MgRh2Al (P4/mmm, tetragonal) / PET-OMAD-S (machine-learned potential) / lowest zone-center optical phonon frequency (negative if imaginary) 134.2 cm-1 / coefficient of linear expansion at room temperature averaged over the three principal axes 9.696 ×10⁻⁶ K⁻¹ / linear thermal expansivity normal to the c-axis at room temperature 9.715 ×10⁻⁶ K⁻¹ / CTE ∥ c at room temperature 9.658 ×10⁻⁶ K⁻¹ / Grüneisen parameter at room temperature 1.732 / constant-pressure heat capacity (Cp) at room temperature 90.92 J/(mol K)
NaFe4Sb12 (P1, triclinic) / PBEsol+DMFT at 600 K with a fixed double counting / minimum of the magnetic-ion character at the VBM and at the CBM (DMFT, 0 if gapless or if the gap is set by a wide band) 0.00 % / electronic heat capacity coefficient by DMFT 71 mJ/(mol K²); vs measured: NaFe4Sb12 (Im-3): Sommerfeld coefficient = 145 mJ/(mol K²) (below 14 K, from the heat capacity, on a polycrystal)
amorphous Si0.45Al0.23Zn0.21Ba0.11O1.565 / r²SCAN+rVV10 (remark: a learned potential made the glass) / vibrational entropy (300 K) 2.10 k_B per atom / zero-point energy 88.4 meV per atom
Ni6Sn4InBi (Amm2) / PBEsol+DMFT / Sommerfeld constant 17.17 mJ/(mol K²)
Na2W2O7 (sodium ditungstate) (Ima2, orthorhombic) / a learned potential, harmonic, at constant volume, without any electrons' part, on a structure that the potential relaxed and DFT didn't / constant-volume heat capacity CV at 298 K (MLIP, harmonic approximation) 209 J/(mol K); vs measured: Na2W2O7 (Cmce): heat capacity = 214.3 J/(mol K) (296.26 K)
ordered Mg0.25Zn0.75S (Pm, monoclinic) / DFT (r2SCAN) / vib. entropy (50 K) 5.4 J/(mol K) / vib. entropy (100 K) 17.4 J/(mol K) / vib. entropy (200 K) 40.0 J/(mol K) / vib. entropy (298 K) 56.8 J/(mol K) / vib. entropy (600 K) 89.6 J/(mol K) / vib. entropy (1000 K) 114.6 J/(mol K)
amorphous Ga0.26Sb0.2Te0.54 / r²SCAN+rVV10 (remark: a learned potential made the glass) / vibrational entropy (300 K) 5.51 k_B per atom / zero-point energy 20.7 meV per atom
Pd6AuZn (C2/m, monoclinic) / DFT (r2SCAN) / E_above_hull 2 meV per atom / E_coh per atom 3.90 eV per atom / electronic density of states at the Fermi level N(EF) 0.93 per eV per atom / bare Sommerfeld coefficient 17.60 mJ/(mol K²) / density ρ 12.43 g cm⁻³ / SOC-corrected formation energy -0.213 eV per atom
YMgZr2N (P4/mmm, tetragonal) / DFT (r2SCAN) / E_above_hull 96 meV per atom / E_coh per atom 5.18 eV per atom / electronic density of states at the Fermi level N(EF) 0.49 per eV per atom / bare Sommerfeld coefficient 5.75 mJ/(mol K²) / density ρ 5.18 g cm⁻³
Lu2ZnSe4 (P63mc, hexagonal) / r²SCAN+rVV10, harmonic / edge wavenumber ratio ν_high/ν_low for the first gap in the r2SCAN lattice vibration spectrum (1 in the absence of a gap) 1.04 / r2SCAN ZPE 24.7 meV per atom / r²SCAN-calculated S_vib at 298 K 275.8 J/(mol K)
YRu2Al2B (P4/mmm, tetragonal) / DFT (r2SCAN) / E_above_hull 3 meV per atom / E_coh per atom 5.71 eV per atom / electronic density of states at the Fermi level N(EF) 0.39 per eV per atom / bare Sommerfeld coefficient 5.58 mJ/(mol K²) / density ρ 6.23 g cm⁻³
ZrNi3B (Pm-3m, cubic) / PBEsol+DMFT / Sommerfeld constant 12.425 mJ/(mol K²)
Ho-211 (BaHo2CuO5) / DFT (r2SCAN) / vib. entropy (50 K) 17.1 J/(mol K) / vib. entropy (100 K) 61.2 J/(mol K) / vib. entropy (200 K) 147.6 J/(mol K) / vib. entropy (298 K) 216.9 J/(mol K) / vib. entropy (600 K) 359.1 J/(mol K) / vib. entropy (1000 K) 470.7 J/(mol K)
Y2GeSi (Amm2) / DFT (r2SCAN) / E_above_hull 7 meV per atom / E_coh per atom 5.13 eV per atom / electronic density of states at the Fermi level N(EF) 0.45 per eV per atom / bare Sommerfeld coefficient 4.20 mJ/(mol K²) / density ρ 5.21 g cm⁻³
Fe0.4Ni0.4B0.2 glass / DFT (r2SCAN) (remark: a learned potential made the glass) / vibrational entropy (300 K) 3.09 k_B per atom / zero-point energy 47.7 meV per atom
La4Co2Ag (Cmcm) / DFT (r2SCAN) / E_above_hull 76 meV per atom / E_coh per atom 4.05 eV per atom / electronic density of states at the Fermi level N(EF) 0.78 per eV per atom / bare Sommerfeld coefficient 12.88 mJ/(mol K²) / density ρ 6.98 g cm⁻³
Nb10Sn7 (P-31m) / DFT (r2SCAN) / E_above_hull 70 meV per atom / E_coh per atom 5.25 eV per atom / electronic density of states at the Fermi level N(EF) 0.67 per eV per atom / bare Sommerfeld coefficient 27.0 mJ/(mol K²) / density ρ 8.76 g cm⁻³ / SOC-corrected formation energy -0.125 eV per atom
CoPd5 (P-62m, hexagonal), (10-10) in-plane biaxial strain of +2.25% / PBEsol+DMFT / Sommerfeld constant 92.22 mJ/(mol K²)
CrRu2Ir5 (Fmm2, orthorhombic) / DFT (r2SCAN) / E_above_hull 33 meV per atom / E_coh per atom 6.58 eV per atom / electronic density of states at the Fermi level N(EF) 0.94 per eV per atom / bare Sommerfeld coefficient 17.68 mJ/(mol K²) / density ρ 18.23 g cm⁻³ / SOC-corrected formation energy -0.123 eV per atom
Y4SnPSe2 (P2/m, monoclinic) / r²SCAN+rVV10 / E_above_hull 44 meV per atom / E_coh per atom 5.47 eV per atom / electronic density of states at the Fermi level N(EF) 0.25 per eV per atom / bare Sommerfeld coefficient 4.72 mJ/(mol K²) / density ρ 5.48 g cm⁻³ / SOC-corrected formation energy -1.745 eV per atom
CoGa2Al (Cmcm, orthorhombic) / DFT (r2SCAN) / E_above_hull 87 meV per atom / E_coh per atom 3.68 eV per atom / electronic density of states at the Fermi level N(EF) 0.26 per eV per atom / bare Sommerfeld coefficient 2.48 mJ/(mol K²) / density ρ 6.74 g cm⁻³
CaHf4(PO4)6 (R-3, rhombohedral) / DFT (r2SCAN) / CV at 50 K 108 J/(mol K) / CV at 100 K 256 J/(mol K) / CV at 200 K 452 J/(mol K) / CV at 298 K 574 J/(mol K) / CV at 600 K 752 J/(mol K) / CV at 1000 K 822 J/(mol K)
CaPd5Ga7 (Imm2) / DFT (r2SCAN) / E_above_hull 76 meV per atom / E_coh per atom 3.85 eV per atom / electronic density of states at the Fermi level N(EF) 0.36 per eV per atom / bare Sommerfeld coefficient 11.2 mJ/(mol K²) / density ρ 8.24 g cm⁻³
NbB2 (P63/mmc) / PBEsol+DMFT / Sommerfeld constant 0.687 mJ/(mol K²); vs measured: NbB2 (P6/mmm): Sommerfeld coefficient = 2.22 mJ/(mol K²) (roughly, below 10 K, by relaxation calorimetry, on a polycrystal)
NiAs-type CoSe (P63/mmc) / DFT (r2SCAN) / CV at 50 K 15.0 J/(mol K) / CV at 100 K 34.0 J/(mol K) / CV at 200 K 45.0 J/(mol K) / CV at 298 K 47.6 J/(mol K) / CV at 600 K 49.2 J/(mol K) / CV at 1000 K 49.6 J/(mol K)
Sr4Au3Ge (Pmm2, orthorhombic) / DFT (r2SCAN) / E_above_hull 52 meV per atom / E_coh per atom 3.41 eV per atom / electronic density of states at the Fermi level N(EF) 0.71 per eV per atom / bare Sommerfeld coefficient 13.36 mJ/(mol K²) / density ρ 7.14 g cm⁻³ / SOC-corrected formation energy -0.744 eV per atom
MgZr2Al (P4/mmm) / DFT (PBEsol) / lowest zone-center optical phonon frequency (negative if imaginary) 112.7 cm-1 / coefficient of linear expansion at room temperature averaged over the three principal axes 9.530 ×10⁻⁶ K⁻¹ / Grüneisen parameter at room temperature 1.221 / constant-pressure heat capacity (Cp) at room temperature 95.28 J/(mol K) / S(298.15 K) 121.16 J/(mol K)
Rh5GaB2 (Immm, orthorhombic) / DFT (r2SCAN) / E_above_hull 23 meV per atom / E_coh per atom 5.70 eV per atom / electronic density of states at the Fermi level N(EF) 0.64 per eV per atom / bare Sommerfeld coefficient 12.16 mJ/(mol K²) / density ρ 10.32 g cm⁻³
W3RuS4 (P-1, triclinic) / PBEsol+DMFT / Sommerfeld constant 10.120 mJ/(mol K²)
Ba2Ga3Al4Sn (P-4m2) / DFT (r2SCAN) / E_above_hull 37 meV per atom / E_coh per atom 3.42 eV per atom / electronic density of states at the Fermi level N(EF) 0.23 per eV per atom / bare Sommerfeld coefficient 5.3 mJ/(mol K²) / density ρ 4.96 g cm⁻³ / SOC-corrected formation energy -0.396 eV per atom
Ba4LaSn3O12 (Im-3m, cubic) / DFT (r2SCAN) / E_above_hull 74 meV per atom / E_coh per atom 5.34 eV per atom / electronic density of states at the Fermi level N(EF) 0.46 per eV per atom / bare Sommerfeld coefficient 21.8 mJ/(mol K²) / density ρ 6.60 g cm⁻³ / SOC-corrected formation energy -2.541 eV per atom
Y2Re3Al (P63/mmc, hexagonal) / DFT (r2SCAN) / E_above_hull 0.0 meV per atom / E_coh per atom 6.08 eV per atom / electronic density of states at the Fermi level N(EF) 0.59 per eV per atom / bare Sommerfeld coefficient 8.28 mJ/(mol K²) / density ρ 11.36 g cm⁻³ / SOC-corrected formation energy -0.328 eV per atom